Computed values

* Sc3CrS6 (No. 148): DFT-r2SCAN other spins edge below the valence band top 0.02 eV, other spins edge above the conduction band bottom 0.39 eV
* HfCoSi (Pnma), +5.4% shear strain between [001] and [100]: PET-OMAD-S (machine-learned potential) energy relative to the unstrained cell 13.25 meV/atom, shear stress 5.554 GPa
* WVO4 (No. 109), +1.5% uniaxial strain along [100]: DFT-PBEsol volume 10.4 Å³/atom
* Eu2Mg3H10 (No. 12): DFT-r2SCAN elastic constant (C44) 29.6 GPa, elastic constant (C55) 30.9 GPa, elastic constant (C66) 21.5 GPa, elastic constant (C15) -6.1 GPa, elastic constant (C25) 2.8 GPa, elastic constant (C35) 3.6 GPa
* Ta2W2Re (No. 139), partner: MgO(001): r2SCAN+rVV10 work of adhesion to MgO(001) by r2SCAN+rVV10 2.43 J/m²
* HfPt2Au (No. 139), +1% biaxial strain in the (001) plane, other dimensions held: DFT-r2SCAN (remark: without LO-TO splitting) top optical phonon 140 cm-1
* a-SiO2 with a Cr3Zr overlayer: DFT-r2SCAN (remark: a learned potential made the glass) effective work function 3.749 eV, work function of the parted electrode 3.377 eV
* α-Y2NCl3: DFT-r2SCAN bulk modulus 65 GPa
* A15 Nb3Si (No. 223): DFT-r2SCAN lattice constant a 5.098 Å, density 7.689 g/cm³, mean distance to the nearest neighbour 2.624 Å, mean distance from Nb to its 14 nearest neighbours 2.963 Å; vs experimental value: a = 5.091 Å (X-ray diffraction); Nb3Si (Ti3P type, P42/n): density = 7.52 g/cm³ (from lattice parameters)
* Ba4PtSb2 (No. 122): r2SCAN+rVV10 density 6.20 g/cm³, cohesive energy 4.07 eV/atom
* CdIn4As4Se (R3m), interstitial H: DFT-HSE06 transition level above valence band (+1/0) 0.43 eV, transition level below conduction band (+1/0) 0.00 eV
* YAl3C3 (No. 194): DFT-PBEsol (remark: without LO-TO splitting) top optical phonon 799 cm-1
* ZrSnTaSe4Te2 (Cm): DFT-HSE06 (remark: doubtful: it includes the strain energy of another functional's geometry) energy of mixing from Sn2TaSe4Te2 and Zr2TaSe4Te2 in the C2/m structure -8.568 meV/atom
* P (No. 164): r2SCAN+SOC (remark: The undoped crystal's own electrons and holes change the coefficient by 10 μV/K or more up to 10¹⁹ per cm³ at 600 K and up to 10²⁰ at 900 K, and the second set's often at heavier doping and lower temperature too. Those values, of which some even have their sign reversed, hang on the gap, and on giving electrons and holes the same relaxation time. r2SCAN usually makes a gap too narrow. HSE06 gives these bands a gap of 0.81 eV) undoped conductivity over relaxation time (a, 300 K) 0.0071 ×10¹⁸ per Ω m s, undoped conductivity over relaxation time (a, 600 K) 0.55 ×10¹⁸ per Ω m s, undoped conductivity over relaxation time (a, 900 K) 2.9 ×10¹⁸ per Ω m s, undoped conductivity over relaxation time (c, 300 K) 0.0093 ×10¹⁸ per Ω m s, undoped conductivity over relaxation time (c, 600 K) 0.70 ×10¹⁸ per Ω m s, undoped conductivity over relaxation time (c, 900 K) 3.7 ×10¹⁸ per Ω m s
* Cu2AlBS4 (No. 82), Cu(2p) photoemission peak, reference: copper, in space group 225: DFT-r2SCAN binding energy from the valence band top 932.40 eV, binding energy shift -0.30 eV, initial state part of the shift -1.39 eV, screening part of the shift 1.09 eV
* Ti3Co13 (P-6m2), at 4 GPa: DFT-r2SCAN (remark: doubtful) net moment 1.02 μB/atom